Al$_{2}$Cu$_{2}$Ni (space group R$\bar{3}$m), Co substituting for Ni (Co$_{\mathrm{Ni}}$), 1-in-7 replacement / DFT-r2SCAN / substitution energy 0.10 eV
F$_{4}$FeRb (space group Pbcm) / r²SCAN+U / largest sphere-integrated spin magnetisation 4.01 μB / altermagnetic stabilisation energy, min E$_{other}$ − min E$_{AM}$ -0.2 meV per magnetic atom
Au$_{3}$GePd$_{12}$ (space group P4/mmm) / DFT-r2SCAN / bulk modulus under hydrostatic loading 176 GPa
Li3Ag9Te2 (space group P21/m), (100) surface / DFT-r2SCAN / E$_{surf}$ 0.64 J m⁻²
O$_{2}$V (space group Imm2) / r²SCAN+U / energy above the hull (EAH) 29 meV/atom / ρ 4.09 g/cm^3 [expt.: O2V (P21/c): density 4.65 g/cm³ (specific gravity)]
antiperovskite AlCSc$_{3}$ / DFT-HSE06 / electronic density of states near the Fermi level (within about 0.2 eV) 0.092 states/eV per atom
TiCr2Ir3 (space group Pmma) / DFT-r2SCAN / ΔH$_{f}$ -0.49 eV atom⁻¹
CuPdRh$_{2}$Sc$_{4}$ (space group R$\bar{3}$m) / DFT-r2SCAN / Sc 3d contribution to N(E$_{F}$) in states per eV per Sc atom 0.50 / Rh 4d contribution to N(E$_{F}$) in states per eV per Rh atom 0.38 / Pd 4d contribution to N(E$_{F}$) in states per eV per Pd atom 0.16 / Cu 3d contribution to N(E$_{F}$) in states per eV per Cu atom 0.12
BaLa2(Te3O8)(TeO3)2 (space group C2/c) / DFT-r2SCAN / mean Ba on-site force constant 82 N/m / mean La on-site force constant 170 N/m / mean Te on-site force constant 483 N/m / mean O on-site force constant 193 N/m
glassy Si$_{20}$Al$_{12.2}$Ca$_{4.8}$O$_{63}$ / r²SCAN+rVV10 (remark: a learned potential made the glass; the cells have voids; this method failed its lab check; its conductivities tend to be low) / Allen–Feldman (AF) thermal conductivity at T = 300 K 0.910 W/mK / 300 K thermal diffusivity 0.484 mm²/s
CFe$_{2}$MgRu (space group P4/mmm) / DFT-r2SCAN / electric field gradient V$_{zz}$ at Ru -9.98 ×10²¹ V/m² / quadrupole asymmetry parameter for ruthenium 0.29 / absolute value of eQV_zz/h at the ruthenium nucleus 111 MHz / position of the highest-frequency peak in the ruthenium NQR spectrum 32.8 MHz / electric field gradient V$_{zz}$ at C -0.30 ×10²¹ V/m² / quadrupole asymmetry parameter for carbon 0.31
NiMnFeS4 (space group Imma), element: S / r²SCAN, initial state alone / mean initial-state E$_{B}$(S 2p3/2) 161.18 eV / site-to-site spread (max − min) of S 2p3/2 binding energies in the initial-state approximation 0.12 eV
CaO$_{6}$Ta$_{2}$ (space group C2/m) / DFT-r2SCAN / first moment of the normalized calcium partial phonon density of states 200 cm^-1 / first moment of the normalized tantalum partial phonon density of states 188 cm^-1 / first moment of the normalized oxygen partial phonon density of states 459 cm^-1
MoTe$_{2}$ (space group P6$_{3}$mc), two-dimensional crystal, layer count 1 / DFT-r2SCAN / theoretical minimum direct energy gap 1.164 eV [expt.: bulk MoTe2 (P63/mmc): smallest direct gap 1.06 eV (spectroscopic ellipsometry)]
ScIn (space group P4/mmm), Hf substituting for Sc, 1 in 16 / vdW-DF-cx (remark: doubtful: it includes the strain energy of another functional's geometry) / substitution energy 0.75 eV
CoH$_{12}$IrY$_{2}$ (space group R$\bar{3}$m) / DFT-r2SCAN / ΔH$_{f}$ -0.46 eV atom⁻¹
LiO$_{3}$Ta (space group Cmcm), conduction electrons / HSE06+SOC / maximum PF/τ at 300 K 8.1 ×10¹⁰ W/(m K² s) / maximum PF/τ at 600 K 24 ×10¹⁰ W/(m K² s) / maximum PF/τ at 900 K 44 ×10¹⁰ W/(m K² s)
La2Co5Zn12 (space group R-3m) / DFT-r2SCAN / D(E$_{F}$) 0.44 per eV per atom
BiCuMo2O8 (space group P1) / r²SCAN shifted to the HSE06 gap+SOC / RI at 589 nm (11° from the c axis) 2.57 / refractive index nearly perpendicular to (100) at a wavelength of 589 nm 3.30 / refractive index at 589 nm in a direction 31° from the b axis 3.62
Ba2Zr3S8 (space group C2/m), at 600 K / r²SCAN+rVV10 / 100 × F$_{cubic}$/F$_{harmonic}$ at classical thermal displacements 27 / 100 × τ$_{4ph}$⁻¹/τ$_{total}$⁻¹ for heat-carrying modes 11 / percentage of lattice thermal conductivity from wave-like tunnelling 21
BaBe$_{4}$Li$_{2}$O$_{6}$ (space group P4/ncc), evaluated at temperature T = 300 K / DFT-r2SCAN / median mean free path of heat-carrying phonons 32 nm / median phonon group velocity (heat-carrying modes) 2.9 km/s / median relaxation time of heat-carrying phonons 10 ps
LiPb (10$\bar{1}$1)/GdTaO$_{4}$ (11$\bar{1}$) stack / r²SCAN+rVV10 (remark: this method failed a lab check: work of separation) / ideal work of separation 0.961 J m⁻²
B$_{2}$Co$_{3}$Sm (space group P6/mmm) / DFT-r2SCAN (remark: doubtful) / cell volume per atom 10.9 Å³/atom [expt.: volume 11.29 Å³/atom (diffraction)]
hexagonal MoTe$_{2}$ (0001)/hexagonal MoS$_{2}$ (0001) stack / r²SCAN+rVV10 / ideal work of separation 0.306 J m⁻² / smallest cross-interface atomic separation 3.64 Å / dipole-induced potential shift at the interface -0.121 eV
Cu5In (space group P-62m) / DFT-PBEsol / electronic density of states near the Fermi level (within about 0.4 eV) 0.296 states/eV per atom
K2Pt(CN)4Cl2 (space group P21/c) / DFT-r2SCAN / bulk modulus K 14 GPa
orthorhombic N$_{2}$SiZn (space group Pna2$_{1}$), with r2SCAN cell and atomic positions / evGW0 / theoretical minimum direct band gap 5.80 eV
AsNi$_{2}$Te (space group P$\bar{6}$m2) / DFT-r2SCAN / stiffness coefficient c$_{11}$ 195 GPa / stiffness coefficient c$_{12}$ 105 GPa / stiffness coefficient c$_{13}$ 86.0 GPa / stiffness coefficient c$_{33}$ 173 GPa / stiffness coefficient c$_{44}$ 30.8 GPa
ThTe (110)/Si$_{2}$N$_{2}$O (110) stack / r²SCAN+rVV10 / smallest cross-interface atomic separation 2.19 Å / dipole-induced potential shift at the interface -2.45 eV
Y5Cu4Al (space group P4/mmm) / DFT-r2SCAN / unscreened plasma frequency 3.87 eV / rms electron group velocity at E$_{F}$ 4.32 ×10⁵ m/s / ρ$_{0λ}$ product 15.7 ×10⁻¹⁶ Ω m² / lowest plasma frequency ω$_{p}$ 3.12 eV / maximum Drude plasma frequency 4.19 eV / product of bulk resistivity and mean free path (ρ$_{0λ}$) along the optimal axis 13.6 ×10⁻¹⁶ Ω m²
Cu$_{2}$TiZn$_{3}$ (space group P4/mmm) / DFT-r2SCAN / average net Bader charge per Ti atom 1.03 e / average net Bader charge per Cu atom -0.19 e / average net Bader charge per Zn atom -0.22 e
ReOF3 (space group P42/mnm) / r²SCAN+rVV10 / cell volume per atom 12.3 Å³/atom